{"compound": "Sn3Si2C3", "space_group": "Fmm2, #42", "method": "hybrid DFT (HSE06)", "computed band gap [eV]": 0.00}
{"compound": "magnesia", "system": "+2% strain along the [001] axis, no transverse cell relaxation", "method": "evGW0@r2SCAN", "computed band gap [eV]": 7.91, "expt.": "unstrained MgO (Fm-3m): band gap 7.8 eV (direct)"}
{"compound": "Mg-Pd-Sn compound Mg3Pd12Sn", "space_group": "P4/mmm, #123", "method": "DFT (r2SCAN)", "computed band gap [eV]": 0.00}
{"compound": "K2NpF6 (potassium neptunium fluoride)", "space_group": "Immm, #71", "method": "hybrid DFT (HSE06)", "computed band gap [eV]": 3.98}
{"compound": "Pt4S3Se5", "space_group": "P3m1, #156", "system": "(0001)-plane biaxial strain: +1%", "method": "HSE06+D3(BJ)", "remark": "doubtful: it relaxed to a cell whose proportions differ from the given one's by over 8%", "computed band gap [eV]": 0.00}
{"compound": "LiCrS2 (lithium chromium sulfide)", "space_group": "P-3m1, #164", "method": "hybrid DFT (HSE06)", "computed band gap [eV]": 2.48}
{"compound": "Pt-Al-Ga compound Pt2AlGa", "space_group": "P4/mmm, #123", "method": "rSCAN", "computed band gap [eV]": 0.00}
{"compound": "Ca2ZnBiSb (calcium zinc bismuth antimonide)", "space_group": "Pmmn, #59", "method": "hybrid DFT (HSE06)", "computed band gap [eV]": 0.28}
{"compound": "V-Pt-Al compound VPt2Al4", "space_group": "R-3m, #166", "system": "+3% [1-100] uniaxial strain", "method": "HISS", "remark": "not the ground state", "computed band gap [eV]": 0.00}
{"compound": "CaBiVO5", "space_group": "P21/c", "method": "hybrid DFT (HSE06)", "computed band gap [eV]": 4.51}
{"compound": "Tl3CuNb2Se12 (thallium copper niobium selenide)", "space_group": "P21/c, #14", "system": "structure relaxed with r2SCAN+rVV10", "method": "hybrid DFT (HSE06)", "remark": "it relaxed far from the starting structure", "computed band gap [eV]": 1.67}
{"compound": "Ca3TbAlTi3O12", "space_group": "Pc, #7", "method": "hybrid DFT (HSE06)", "remark": "4f levels left out", "computed band gap [eV]": 4.43}
{"compound": "Sc6PoO12", "space_group": "R-3, #148", "method": "hybrid DFT (HSE06)", "computed band gap [eV]": 3.39}
{"compound": "Ge3Se4", "space_group": "P212121, #19", "method": "hybrid DFT (HSE06)", "computed band gap [eV]": 1.83}
{"compound": "lanthanum scandium oxide", "space_group": "P63/mmc, #194", "method": "hybrid DFT (HSE06)", "computed band gap [eV]": 4.91, "expt.": "LaScO3 (Pnma): band gap 6.0 eV (onset of optical conductivity)"}
{"compound": "CsTlSiSe2S", "space_group": "C2/m", "method": "hybrid DFT (HSE06)", "computed band gap [eV]": 3.07}